- Ta₂Sn₃Te₁₀ [P-3m1]: rev-vdW-DF2 cell volume per atom 30 Å3/atom
- Ba₃FeTa₂O₉ [P-3m1], neutral barium vacancy (site 1 of 2), 30-atom simulation cell: DFT (r2SCAN) average outward movement of the atoms coordinating the defect site 0.028 angstrom, largest atomic shift in the host crystal 0.245 angstrom
- Sr₃GaN₃ [P6₃/m], temperature: 900, bands: hse06, carriers: holes, doping: 19: strained cells' stresses (r2SCAN) longitudinal elastic modulus (AMSET input) 122 GPa
- Ho2SiO4Se [Pbcm]: DFT (r2SCAN) ε_inf 4.77, ε_ion 13.9, real part of the refractive index 2.18, refractive index anisotropy (Δn) 0.027, below-bandgap Fresnel reflectance 0.138, electronic polarizability 14.7 Å³ per formula unit
- reidite (ZrSiO4) [I41/a], Si vacancy: r2SCAN with HSE06 band edges (remark: further charges may be stable) E(3+/2+) - E_VBM 0.63 eV, E_CBM - E(3+/2+) 5.35 eV, E(2+/1+) - E_VBM 1.33 eV, E_CBM - E(2+/1+) 4.65 eV, E(1+/1-) - E_VBM 1.85 eV, E_CBM - E(1+/1-) 4.13 eV
- RbNbI₅Cl [P1]: hybrid DFT (HSE06) calculated bandgap 1.3 eV
- Ti₃Zn₂Ga [Cmmm]: PBEsol+DMFT at 600 K with a fixed double counting spectral weight on magnetic ions normalised to the total at the poorer edge of the DMFT energy gap, assigned 0 if there is no gap or a broad band sets it 0.00 %
- K₃LaNd₂O₆ [C2/m]: hybrid DFT (HSE06) (remark: 4f levels left out) calculated smallest direct band-gap energy Eg,dir 5.15 eV
- LaAtBr [Cmcm]: r2SCAN+rVV10 ωp 2.42 eV, RMS Fermi velocity 4.84 ×10⁵ m/s, product of electrical resistivity ρ and carrier mean free path λ 41.2 ×10⁻¹⁶ Ω m², smallest principal plasma frequency 0.37 eV, ωp,max 3.00 eV, electrical resistivity times electron mean free path (ρ·λ) for transport along the best axis 26.8 ×10⁻¹⁶ Ω m²
- AlB2-type NbB₂: MACE-MPA-0 (a learned potential that was trained on PBE), at its own relaxed structure and not DFT's formation energy per atom -0.7 eV atom⁻¹ [experiment: formation enthalpy = -198 kJ/mol (298 K, calorimetry)]
- La(HCO2)3 [R3m]: DFT (r2SCAN) wavenumber of the most intense infrared band 1592 1/cm, IIR of the strongest band 4310 km/mol, total intensity of the IR-active modes 7597 km/mol, max. polar LO freq. 3022 1/cm
- SrNiIrP₂ [I-4m2]: DFT (r2SCAN) EFG Vzz (Sr) -2.08 ×10²¹ V/m², asymmetry parameter of the electric field gradient at Sr 0.00, modulus of the strontium nuclear quadrupole coupling e²Qq/h 15.3 MHz, highest ν_NQR(Sr) 2.55 MHz, EFG Vzz (Ni) 3.81 ×10²¹ V/m², asymmetry parameter of the electric field gradient at Ni 0.00
- Al2S2ClBr [Cm]: HSE06+D3 calculated bandgap 4.5 eV
- TaSn₂ (0001) [P6₄22], 7.4-Å-thick slab: HSEsol+SOC electron work function 4.3 eV
- Y₄PdSn₈ [Pmm2]: DFT (r2SCAN) Y 4d contribution to N(EF) in states per eV per Y atom 0.44, Pd 4d contribution to N(EF) in states per eV per Pd atom 0.17, Sn 5s contribution to N(EF) in states per eV per Sn atom 0.033, Sn 5p contribution to N(EF) in states per eV per Sn atom 0.25
- K₂SiS₄ [C2/c]: DFT (r2SCAN) shear modulus μ 6 GPa, Young modulus 16 GPa
- Y₃Au₃Ag₃Al₂Ga [Imm2], uniaxially strained by +2.4% along [001]: DFT-PBEsol DOS within ~0.4 eV of EF 0.375 states/eV per atom, strain energy per atom 1.469 meV atom⁻¹, longitudinal stress in uniaxial tension (+) or compression (−) 0.948 GPa
- ZrWS₅ [Pc]: r2SCAN+rVV10 cell volume per atom 20 Å3/atom
- K₀.₅Na₀.₅Ta₀.₂₅Nb₀.₇₅O₃/K₀.₅Ag₀.₅Ta₀.₂₅Sb₀.₇₅O₃ heterojunction on K₀.₅Na₀.₅Ta₀.₂₅Nb₀.₇₅O₃(001): a dielectric-dependent hybrid + SOC (remark: this method failed a lab check: barrier for electrons) conduction band offset (K₀.₅Ag₀.₅Ta₀.₂₅Sb₀.₇₅O₃ relative to K₀.₅Na₀.₅Ta₀.₂₅Nb₀.₇₅O₃) -0.269 eV
- C7H11ClCuN2O [P-1]: r2SCAN+rVV10 shifted to the HSE06 gap direct absorption onset at α = 1 μm⁻¹ 3.88 eV, calculated blueshift of the absorption onset from the bandgap 0.03 eV, direct absorption onset at α = 10 μm⁻¹ 3.88 eV, absorption coefficient at 589 nm from direct transitions 0.00 per μm, ideal PCE at 0.5 μm absorber thickness (direct transitions only) 0.1 %
- RbRuOsO6 [Imma]: DFT (r2SCAN) EFG Vzz (Rb) -1.70 ×10²¹ V/m², asymmetry parameter of the electric field gradient at Rb 0.76, modulus of the rubidium nuclear quadrupole coupling e²Qq/h 5.49 MHz, highest ν_NQR(Rb) 2.99 MHz, EFG Vzz (Ru) -4.59 ×10²¹ V/m²
- Ca₂CeS₄ [Pbam]: r2SCAN shifted to the HSE06 gap calculated blueshift of the absorption onset from the bandgap 0.26 eV, direct absorption onset at α = 10 μm⁻¹ 2.89 eV, absorption coefficient at 589 nm from direct transitions 0.00 per μm, ideal PCE at 0.5 μm absorber thickness (direct transitions only) 11.8 %
- K3Pb2NpS6 [C2/m]: r2SCAN+rVV10 average net Bader charge per K atom 0.81 e, average net Bader charge per Pb atom 1.07 e, average net Bader charge per Np atom 2.05 e, average net Bader charge per S atom -1.10 e
- Zn₂SnGeN₄ [Pmn2₁]: DFT (r2SCAN) elastic modulus c11 311 GPa, elastic modulus c12 118 GPa, elastic modulus c13 88.6 GPa, elastic modulus c22 283 GPa, elastic modulus c23 92.9 GPa, elastic modulus c33 328 GPa